When K3Ag3Bi2 (R-3m, no. 166) (start: HSE06) is calculated with GW (G₀W₀@HSE06), the theoretical energy gap is 1.7 eV. When Zr4N4SO (Cm, no. 8) is calculated with SCAN, the theoretical energy gap is 2.4 eV. When Rb2Au2ZnAs2 (C2/m, no. 12) is calculated with HSE06, the theoretical energy gap is 2.4 eV. We ran GW (G₀W₀@PBE) on rock-salt PbS (uniaxial strain ε = +3.6% along [111]) and found that its theoretical energy gap is 0.6 eV. Experimentally, unstrained PbS (Fm-3m) has a band gap of 0.41 eV (bulk). We ran TPSS on Pb2TiTaO6 (P4/mmm, no. 123) (under uniaxial strain of +1% in the [100] direction, other dimensions fixed) and found that its theoretical energy gap is 0.0 eV. We ran GW (G₀W₀@LDA) on CsK2P (Fm-3m, no. 225) and found that its theoretical energy gap is 2.0 eV. We ran optB88-vdW on 2H graphite (C) (at 2 GPa) and found that its theoretical energy gap is 0.0 eV. When C (graphite, P63/mmc) at ambient pressure is measured, the band gap is 0.0 eV (0 K). We ran evGW0 on spinel HgIn2S4 and found that its theoretical energy gap is 1.6 eV. As measured, it has a band gap of 2.0 eV (spinel, 300 K, direct, optical). When SiTe2 (I-42d) is calculated with HSE06, the theoretical energy gap is 1.6 eV. We ran PBEsol+D3(BJ) on InB3N4 (Pmm2, no. 25) and found that its theoretical energy gap is 0.0 eV. When a sheet of AgP2BiSe6 (R-3) (2 layers) is calculated with PBE+D3(BJ), the theoretical energy gap is 1.4 eV. As measured, AgP2BiSe6 (R-3) has a band gap of 1.6 eV (an indirect gap, at 20 K, by optical transmission, on a thin flake). When BiSb (Imm2, no. 44) is calculated with HSE06, the theoretical energy gap is 0.0 eV. When ClF3 (C2/m, no. 12) is calculated with HSE06, the theoretical energy gap is 4.3 eV. When HfTi2NbN4 (P-6m2, no. 187) (same cell size and shape as HfZr2NbN4) is calculated with r2SCAN, the theoretical energy gap is 0.0 eV. We ran HSE06 on Lu2Mn3Se6 (C222, no. 21) and found that its theoretical energy gap is 1.1 eV. When Cs2NbSCl5 (I4mm) is calculated with GW (G₀W₀@r²SCAN), the theoretical energy gap is 4.0 eV.